## YTOS (I4/mmm)
r2SCAN with spin–orbit coupling results
remark: The undoped crystal's own electrons and holes change the coefficient by 10 μV/K or more up to 10¹⁸ per cm³ at 900 K, and the second set's often at heavier doping and lower temperature too. Those values hang on the gap, and on giving electrons and holes the same relaxation time. r2SCAN usually makes a gap too narrow. HSE06 gives these bands a gap of 1.91 eV
thermopower S (undoped, T = 600 K): -148 μV/K
thermopower S (undoped, T = 900 K): -157 μV/K

## columbite titanium dioxide
HSE results
cell volume per atom: 10 A^3/atom
observed: TiO2 (P42/mnm): volume = 10.41 Å³/atom (diffraction)

## Y₆NiPd (Pmc2₁)
r²SCAN results
magnetic moment at the Ni site: 0.08 Bohr magnetons
magnetic moment at the Pd site: 0.04 Bohr magnetons

## Zr₃MnNi₈ (R3m)
r²SCAN results
minimum Ni–Ni interatomic distance: 2.38 Å
d_NN(Zr–Ni): 2.71 Å
d_NN(Mn–Ni): 2.73 Å

## C₂₀H₂₈Cd₃N₂O₂₀ (P1̄)
r2SCAN+rVV10 results
cell volume per atom: 9 A^3/atom

## KMgCuS₂ (P2/c), neutral vacancy on the copper sublattice (VCu), 40-atom simulation cell
RS-DDH results
remark: doubtful
calculated largest gap near E_F: 2.391 eV

## Ni₃(P₂O₇)₂ (P2₁/c)
r2SCAN+U results
3d-projected local density of states at the Fermi level per eV per nickel atom: 0.11
3p-projected local density of states at the Fermi level per eV per phosphorus atom: 0.003
2p-projected local density of states at the Fermi level per eV per oxygen atom: 0.057

## NaTl₃Ce₂Se₆ (C2/m)
HSE results
calculated lowest direct bandgap: 1.16 eV
calculated E_g (with SOC): 1.04 eV
calculated E_g^dir (with SOC): 1.04 eV